With HSE06, we obtain for rhombohedral La2TeS [R-3m, no. 166] a calculated band gap with SOC of 0.00 eV.
With r2SCAN+rVV10, we obtain for monoclinic Rb3GdBr2Cl4 [C2, no. 5] a valence band edge splitting ΔEv between spin channels of 0.03 eV and a fully spin-polarised energy range at the bottom of the conduction band of 1.12 eV.
Calculations on Sr3Au2Sn3 [Cmcm] with r2SCAN yield a Fermi-level density of states of 0.40 per eV per atom.
Calculations on tetragonal CGe2Si5 [I-42m, no. 121] with GFN1-xTB (tight binding) yield a mean atomic volume of 19.1 Å³/atom.
Calculations on orthorhombic MgNiAl4 [Pmma, no. 51] with r2SCAN yield a L* value of 86, a CIE a* of 0.00, a CIELAB b* (+ yellow, − blue) of -2 and a chroma C* of 2.
Calculations on monoclinic Cs2HgUCl6 [P21/m, no. 11] with r2SCAN+rVV10 yield a U–Cl nearest-neighbor distance of 2.61 Å, a Hg–Cl nearest-neighbor distance of 3.36 Å and a Cs–Cl nearest-neighbor distance of 3.44 Å.
Calculations on cubic MgWRu2 [Fm-3m, no. 225] with r2SCAN+DMFT at 600 K with a fixed double counting, paramagnetic yield a charge gap of the paramagnetic DMFT solution of 0.0 eV, a DMFT mass enhancement 1/Z of 1.04 and a DMFT persistent local moment of 0.00 μ_B.
Calculations on cubic Ca3BiP [Pm-3m, no. 221] with HSE06 yield a calculated minimum direct band gap of 0.58 eV, a calculated band gap with SOC of 0.12 eV, a mass density of 3.78 g/cc and an E_hull (compound itself excluded from the hull) of 74 meV per atom.
Calculations on Sn5SiN8 [R-3m] (on the lattice of Sn5GeN8) with PBE0 yield a calculated minimum direct band gap of 2.063 eV.
Calculations on N-Nb2O5 with r2SCAN yield a mean atomic volume of 14.1 Å³/atom. Measurements on Nb2O5 (C2/c) find a volume of 11.91 Å³/atom (diffraction).
Calculations on triclinic CuTcO4Br [P-1, no. 2] with r2SCAN yield a Tc–O nearest-neighbor distance of 1.68 Å, a Cu–O nearest-neighbor distance of 1.97 Å and a Cu–Br nearest-neighbor distance of 2.38 Å.
With r2SCAN0, we obtain for trigonal BaMg2(PO4)2 [P-3, no. 147] an enthalpy of formation of -3.01 eV atom⁻¹.